Calculated properties

With r2SCAN+rVV10, we obtain for GeSbSe (C2/m, No. 12) a bulk-to-shear modulus ratio of 1.67, a speed of longitudinal sound waves of 2.91 km/s, a transverse sound velocity of 1.68 km/s, an average speed of sound of 1.86 km/s, a Debye characteristic temperature of 182 K and a minimum lattice thermal conductivity of 0.37 W m⁻¹ K⁻¹.
With r2SCAN+rVV10 shifted to the HSE06 gap, we obtain for Rb₅PSe₄Cl₂ (Amm2, No. 38) a static index of refraction (electronic only) of 1.82, an ε∞ of 3.33, an index of refraction at 589 nm of 1.88, a birefringence in the long-wavelength limit of 0.003, a Δn at 589 nm of 0.001 and an Abbe value of 18.
Calculations on V_F in strontium aluminum fluoride (SrAlF₅) (P2₁/c, No. 14) (site 4e at 0.22 0.61 0.85) with r2SCAN with HSE06 band edges yield a (+1/0) defect level above the top of the valence band of 7.67 eV, a (+1/0) defect level below the bottom of the conduction band of 2.14 eV, a (0/−1) defect level above the top of the valence band of 8.24 eV and a (0/−1) defect level below the bottom of the conduction band of 1.57 eV.
With r2SCAN, we obtain for CaSc₃Al₈ intermetallic (R3m, No. 160) a resistivity × MFP, worst axis of 18.0 ×10⁻¹⁶ Ω m².
With r2SCAN, we obtain for CoNi₈Ir₂ intermetallic (C2/m, No. 12) a resistivity × MFP, worst axis of 12.8 ×10⁻¹⁶ Ω m² and a spin polarization of the current of 23 %.
Calculations on KNaPbS2 (C2/m) with r2SCAN+rVV10 yield a shortest Na–S bond length of 2.60 angstrom, a shortest Pb–S bond length of 2.72 angstrom and a shortest K–S bond length of 3.04 angstrom.
Calculations on the (110) surface of Zn2GaPN4 (I-4) (ending in half a plane of ZnGa over N, from the bulk band edges) with r2SCAN yield a surface ionization potential (IP) of 6.08 eV.
Calculations on YPdPt4 (F-43m) with r2SCAN yield a L* of 84, a CIELAB a* of -4, a b* of 2 and a chroma in the CIE L*a*b* colour space of 5.
Calculations on Sr₂TbCu₂GaO₇ (Ima2, No. 46) with r2SCAN yield a hole effective mass along the b axis of 0.32 mₑ and an effective hole mass along the crystallographic c axis of 0.49 mₑ.
With r2SCAN, we obtain for Sc3IrSi3 (Pnma) an elastic modulus c11 of 248 GPa, an elastic modulus c12 of 72.0 GPa, an elastic modulus c13 of 74.5 GPa, an elastic modulus c22 of 230 GPa, an elastic modulus c23 of 97.8 GPa and an elastic modulus c33 of 247 GPa.
With r2SCAN+U, we obtain for delafossite CuFeO₂ a convex hull distance ΔE_hull of 12 meV/atom and a density ρ of 5.50 g/cc. Experimentally, it has a density of 5.52 g/cm³ (delafossite, calculated from cell of artificial material, X-ray density).
Calculations on palladium platinum selenide (PdPt₂Se₄) (Fd3̄m, No. 227) with r2SCAN yield a shortest Pd–Se bond length of 2.49 angstrom and a shortest Pt–Se bond length of 2.53 angstrom.
Calculations on V_O in scheelite-type SrCrO₄ with r2SCAN with HSE06 band edges (remark: further charges may be stable) yield a zero-phonon line for hole capture in charge state +1 of 2.21 eV, a relaxation energy E_rel (hole capture, initial charge +1) of 0.71 eV, an avg. phonon energy (h⁺ capture at q = +1) of 78 meV, a S (Huang–Rhys, lower bound) for h⁺ capture at q = +1 of 9.2, a classical barrier for nonradiative hole capture in charge state +1 of 0.79 eV and an Eem (radiative h⁺ capture, initial charge +1) of 1.50 eV.
With r2SCAN, we obtain for KZn4SbO7 (P63mc) a bulk modulus B0 of 148 GPa.
With PET-OMat-S (machine-learned potential), we obtain for C54 TiSi2 (Fddd) (+2.4% uniaxial strain along [001]) an atomic volume of 14.4 Å3/atom. Experiment gives unstrained TiSi2 (Fddd) a volume of 14.14 Å³/atom (diffraction).
Calculations on yttrium aluminum titanium oxide (YAlTiO₅) (Pbam, No. 55) with r2SCAN yield a shortest Ti–O bond length of 1.78 angstrom, a shortest Al–O bond length of 1.87 angstrom and a shortest Y–O bond length of 2.28 angstrom.
With r2SCAN, we obtain for Pt₃Au intermetallic (R3m, No. 160) a heat of formation of 0.02 eV/atom.
Calculations on W₂Nb intermetallic (Cmcm, No. 63) (-1.2% biaxial strain in the (100) plane) with PBEsol yield a lowest ω_opt(Γ) (< 0 if imaginary) of 124.6 1/cm.
With r2SCAN, we obtain for Ni₃In intermetallic (P6₃/mmc, No. 194) a nickel 3d density of states at the Fermi energy per eV per nickel atom of 0.73, an indium 5s density of states at the Fermi energy per eV per indium atom of 0.048 and an indium 5p density of states at the Fermi energy per eV per indium atom of 0.17.
With r2SCAN, we obtain for cesium indium oxide (CsIn₃O₅) (Pnma, No. 62) a modulus of rigidity of 34.6 GPa, a modulus of elasticity of 91.8 GPa, a negative ratio of transverse to axial strain of 0.33, a density ρ of 6.56 g/cc, a bulk modulus (K) of 85.7 GPa and an AU of 0.64.
Calculations on LaGa4Al2 (Immm) with r2SCAN yield a Ga 4p electron count per atom (filled states) of 2.2, an occupied Ga 4p band center relative to the Fermi level of -3.53 eV, an Al 3p electron count per atom (filled states) of 1.8 and an occupied Al 3p band center relative to the Fermi level of -3.68 eV.
With r2SCAN, we obtain for SrCaNi₂In₄ intermetallic (Amm2, No. 38) a heat of formation of -0.42 eV/atom.
With r2SCAN+rVV10, we obtain for YGe(001) deposited on BaSrTi₂O₆(100) [perovskite (110)] a d_min (film–substrate) of 2.13 angstrom and a dipole potential step across the interface of -0.61 eV.
Calculations on La5Rh3In2 (I213) with r2SCAN yield a Fermi-level density of states of 1.06 per eV per atom.